monoclinic B4N2PSb (Cm, monoclinic); GFN1-xTB (tight binding); volume 10.8 Å³/atom
rhombohedral Al6O (R-3m, rhombohedral); MACE-MPA-0 (machine-learned potential); volume 21.7 Å³/atom
Ti3O4 (I4/mmm); r2SCAN; volume 9.9 Å³/atom
MoCu8 (I4/mmm); r2SCAN; volume 12.1 Å³/atom
monoclinic TaGaSeCl4 (C2, monoclinic), uniaxial strain ε = -1% along [100]; rVV10; volume 26.7 Å³/atom
rhombohedral CaY3Au4 (R-3m, rhombohedral); r2SCAN; volume 23.1 Å³/atom
tetragonal GdAg2 (I4/mmm, tetragonal); r²SCAN+D3; volume 21.2 Å³/atom [experimental value: volume = 21.84 Å³/atom (diffraction)]
Fr4Pa3O10 (I4/mmm); r2SCAN; volume 19.6 Å³/atom
LiW6CCl18 (P1); r²SCAN+U; volume 24.7 Å³/atom
orthorhombic CaMg2Bi2 (Fmmm, orthorhombic); HSE06; volume 29.6 Å³/atom [experimental value: CaMg2Bi2 (P-3m1): volume = 29.57 Å³/atom (173 K, diffraction)]
monoclinic KrF3 (P21/c, monoclinic); PET-MAD-S 1.6+D3(BJ) (machine-learned potential); volume 16.8 Å³/atom
NbVSi (Pnma); r2SCAN; volume 14.6 Å³/atom